Computed values

Crystal, Symmetry, Case, observed, Functional, Result
LaCO, C2/m, "Y substituting for La, 1 in 8", -, GGA-PBEsol, a-axis length 6.961 Å; unit cell dimension b 3.933 Å; lattice constant c 7.212 Å; average nearest-neighbor distance at the 4-coordinate dopant site 2.295 Å; volume change per atom -2.324 %
Nb₇Mo, "I4/mmm, no. 139", -, -, GGA-PBEsol, a-axis length 4.587 Å; lattice constant c 13.06 Å; calculated density 9.019 g cm⁻³; mean nearest-neighbour distance 2.806 Å
In₆Al₂P₅Sb₃, "Pm, no. 6", "ruthenium on the indium site (RuIn) (site 5 of 6), site fraction 1/12", -, r2SCAN meta-GGA, a-axis length 7.345 Å; unit cell dimension b 4.218 Å; lattice constant c 14.12 Å; average nearest-neighbor distance at the 4-coordinate dopant site 2.335 Å; volume change per atom -2.508 %
chalcopyrite copper aluminium diselenide, "I-42d, no. 122", -, "a = 5.6, c = 10.91 Å (chalcopyrite)", vdW-DF2, a-axis length 5.818 Å; lattice constant c 11.392 Å
rhombohedral perovskite BiAlO₃, -, "yttrium on the bismuth site (YBi), site fraction 1/8", -, GGA-PBEsol, a-axis length 5.348 Å; lattice constant c 13.17 Å; average nearest-neighbor distance at the 6-coordinate dopant site 2.359 Å; volume change per atom -1.236 %
L10 NiPt, -, "iridium on the platinum site (IrPt), site fraction 1/16", -, GGA-PBEsol, a-axis length 2.680 Å; lattice constant c 3.563 Å; average nearest-neighbor distance at the 12-coordinate dopant site 2.607 Å; volume change per atom -0.363 %
Tl₂O₂ClBr, "Pmm2, no. 25", -, -, HSE06+D3, a-axis length 3.729 Å; unit cell dimension b 4.147 Å; lattice constant c 8.673 Å; calculated density 6.885 g cm⁻³; mean nearest-neighbour distance 2.350 Å
orthorhombic vanadia, "Pmmn, no. 59", -, "a = 3.571, b = 11.544, c = 4.383 Å (diffraction, on the paper's own axes), density 3.36 g/cm³ (293 K)", r2SCAN meta-GGA, a-axis length 3.541 Å; unit cell dimension b 11.52 Å; calculated density 3.386 g cm⁻³; mean nearest-neighbour distance 1.687 Å; distance from oxygen to the furthest atom in its first coordination sphere 2.028 Å
LiO₈, "Cm, no. 8", at p = 1.5 GPa, -, r2SCAN meta-GGA, a-axis length 7.872 Å; lattice constant c 4.900 Å; calculated density 2.518 g cm⁻³; mean nearest-neighbour distance 1.313 Å; shortest Li nearest-neighbour distance 2.020 Å; change in cell volume -4.119 %
iridium(IV) sulfide, "Pnma, no. 62", -, "a = 19.791, b = 3.567, c = 5.624 Å (diffraction, on the paper's own axes)", revPBE, a-axis length 20.155 Å; unit cell dimension b 3.622 Å; lattice constant c 5.712 Å
MoPt₂Cu, "Pmmm, no. 47", -, -, r2SCAN meta-GGA, a-axis length 2.749 Å; unit cell dimension b 3.865 Å; lattice constant c 5.410 Å; calculated density 15.88 g cm⁻³; mean nearest-neighbour distance 2.700 Å
chromium trifluoride, "R-3c, no. 167", -, "a = 4.98, c = 13.22 Å (trigonal)", HSEsol, a-axis length 5.009 Å; lattice constant c 13.096 Å